Q: What does r²SCAN give for hexagonal AlCuTi [#189]?
A: The Drude plasma frequency is 2.40 eV, the Fermi velocity vF (rms) is 2.14 ×10⁵ m/s, the electrical resistivity times electron MFP is 19.5 ×10⁻¹⁶ Ω m², the minimum plasma energy ħω_p is 2.29 eV, the maximum plasma frequency is 2.61 eV and the product of resistivity and electron mean free path along the most favourable axis is 17.7 ×10⁻¹⁶ Ω m².

Q: What does HSE12 give for Ba5In [P4/mmm] (+2.4% biaxial strain in the (100) plane, other dimensions held)?
A: The lowest optical phonon frequency at Γ (imaginary shown as negative) is 19.54 cm-1.

Task: estimate the r2SCAN+rVV10 result for rhombohedral H2Si2CO3 [#160].
Answer: modulus of rigidity (G) 24 GPa and tensile modulus 55 GPa

Task: estimate the r²SCAN result for monoclinic Ag5CrGa5Mn4Te15 [#8] (temperature: 300) (remark: without scattering by spins).
Answer: lattice thermal conductivity along the most conductive direction at 300 K (BTE, r2SCAN) 1.14 W m-1 K-1, directionally averaged lattice thermal conductivity κl at 300 K for a monoisotopic composition (Peierls–Boltzmann equation, r2SCAN) 1.03 W m-1 K-1, phononic thermal conductivity κph parallel to the crystallographic a axis at 300 K from the BTE at the r2SCAN level 0.94 W m-1 K-1, component of the lattice thermal conductivity tensor along b at 300 K (DFT-r2SCAN, BTE) 1.05 W m-1 K-1 and lattice thermal conductivity κL in the c direction at 300 K from the phonon BTE with the r2SCAN functional 1.11 W m-1 K-1

Q: What does r2SCAN+rVV10 give for RbNaRhCl6 [P312]?
A: The AFM–PM transition temperature TN is 7.1 K, the magnetic transition temperature (MFA) is 12 K, the TCW is -5.5 K, the magnon bandwidth is 6.9 meV, the highest magnon speed is 4.6 km s⁻¹ and the slowest magnon speed is 1.9 km s⁻¹.

Task: estimate the r²SCAN result for the 237Np Mössbauer spectrum of RbNpSn2Br8 [P2/m].
Answer: Np isomer shift relative to NpAl2 29 mm/s

Q: What does r²SCAN give for tetragonal AsMnNa [#129]?
A: The density is 4.14 g/cc, the E_hull (compound itself excluded from the hull) is -174 meV per atom and the cohesive energy Ec is 3.08 eV/atom.
In experiments on it, the density is 4.09 g/cm³ (Cu2Sb type, measured density).

Task: estimate the r²SCAN result for tetragonal BaCa2PdSr [#123].
Answer: atomic volume 41.6 Å³/atom

Q: What does GGA-PBEsol give for SeZn (+1.5% axial strain in the [110] direction) (remark: doubtful)?
A: The total (electronic + ionic) dielectric constant is 10.4.
In the lab, unstrained SeZn (F-43m) shows a static permittivity of 9.1 (unclamped).

Task: estimate the r2SCAN+U result for orthorhombic Co3O8V2 [#36].
Answer: pressure coefficient dω/dp of the highest optical phonon 3.1 cm-1/GPa, Gruneisen parameter of the highest phonon mode 0.46, smallest Gruneisen parameter of phonon modes at 50 cm-1 and above 0.0 and bulk modulus of elasticity 131 GPa
When Co3O8V2 (Cmce) is measured, the bulk modulus is 122 GPa (powder, high-pressure X-ray diffraction to 9.3 GPa).

Task: estimate the r²SCAN result for Zr in place of Mo at the interface of Mo(110) on 4H-SiC(0001) (1.22×10¹⁴ per cm²) (remark: an idealized interface; this method failed its lab check on Si and Ge).
Answer: ΔφBn, doped minus clean interface 0.07 eV

Q: What does HSE06+SOC give for conduction-band electrons in zinc-blende BeO?
A: The Seebeck coefficient at 300 K and a carrier concentration of 1e+18 cm⁻³ is -492 uV/K, the Seebeck coefficient at 300 K and a carrier concentration of 1e+19 cm⁻³ is -296 uV/K, the Seebeck coefficient at 300 K and a carrier concentration of 1e+20 cm⁻³ is -122 uV/K and the Seebeck coefficient at 300 K and a carrier concentration of 1e+21 cm⁻³ is -30 uV/K.

Task: estimate the r2SCAN+SOC result for electrons in PrTeCl [P4/nmm] (remark: The undoped crystal's own electrons and holes change the coefficient by 10 μV/K or more up to 10¹⁸ per cm³ at 600 K and up to 10¹⁹ at 900 K, and the second set's often at heavier doping and lower temperature too. Those values hang on the gap, and on giving electrons and holes the same relaxation time. r2SCAN usually makes a gap too narrow. In the DFT code and without spin-orbit coupling, HSE06 gives these bands a gap of 1.01 eV).
Answer: Seebeck coefficient at 900 K and a carrier concentration of 1e+18 cm⁻³ -114 uV/K, Seebeck coefficient at 900 K and a carrier concentration of 1e+19 cm⁻³ -281 uV/K and Seebeck coefficient at 900 K and a carrier concentration of 1e+20 cm⁻³ -147 uV/K

Task: estimate the r²SCAN result for the dilute limit of Pt doping in tetragonal N5Ta4 [#87] (remark: it replaces N; with a chemical potential of -1.02 eV for the replaced atom).
Answer: enthalpy of dissolution of the solute from its elemental form 2.96 eV

Q: What does r2SCAN+U give for monoclinic BaEuO4V [#5]?
A: The atomic volume is 13.9 Å³/atom.

Q: What does r²SCAN give for monoclinic C3Nb2Si3Ta4 [#15]?
A: The number of electrons in occupied 2p states per C atom is 3.2 and the occupied C 2p band center relative to the Fermi level is -4.98 eV.

Q: What does r²SCAN give for orthorhombic BaO7SrTa2 [#71]?
A: The nearest-neighbour Ta–O distance is 1.86 angstrom, the nearest-neighbour Sr–O distance is 2.57 angstrom and the nearest-neighbour Ba–O distance is 2.71 angstrom.

Q: What does r²SCAN give for tetragonal B2Nb2Ru [#128]?
A: The Fermi-level density of states is 0.54 per eV per atom.

Q: What does r²SCAN give for hexagonal N3SbSc4 [#194]?
A: The ratio of absorption cross-section to particle volume for a small sphere suspended in water at wavelengths of 400 to 700 nm is 28 μm²/μm³ and the ratio of absorption cross-section to particle volume for a small sphere suspended in water at wavelengths of 700 to 1350 nm is 6.7 μm²/μm³.

Q: What does r²SCAN give for Bi2Zr2O7 [Fd-3m]?
A: The 11 component of the elastic stiffness tensor in Voigt notation is 274 GPa, the 12 component of the elastic stiffness tensor in Voigt notation is 112 GPa and the 44 component of the elastic stiffness tensor in Voigt notation is 73.7 GPa.

Task: estimate the r2SCAN with HSE06 band edges result for a vacant Ba site (VBa) in orthorhombic BaN2Si [#64] (under the most favorable growth conditions for the defect) (remark: further charges may be stable).
Answer: energy of formation for net charge -1 with the electron chemical potential at the VBM 4.62 eV and energy of formation for net charge -2 with the electron chemical potential at the VBM 5.31 eV

Task: estimate the r²SCAN result for trigonal Nb4O15Sr5 [#165].
Answer: conduction-band effective mass 1.70 m_e

Q: What does r²SCAN give for Fe3Al2B2 [Cmmm]?
A: The bulk modulus B0 is 174 GPa.

Q: What does r²SCAN give for monoclinic IO7PPb2 [#14]?
A: The average Pb Bader charge is 1.53 e, the average P Bader charge is 3.85 e, the average I Bader charge is 2.67 e and the average O Bader charge is -1.37 e.